The measured ionization potential of polonium is 812 kJ/mol. For cerium, the ionization potential is 534 kJ/mol. The ionization potential of yttrium is 600 kJ/mol. The ionization potential of the Cf atom is 606 kJ/mol. Niobium's ionization potential is 652 kJ/mol. Gadolinium has an ionization potential of 593 kJ/mol.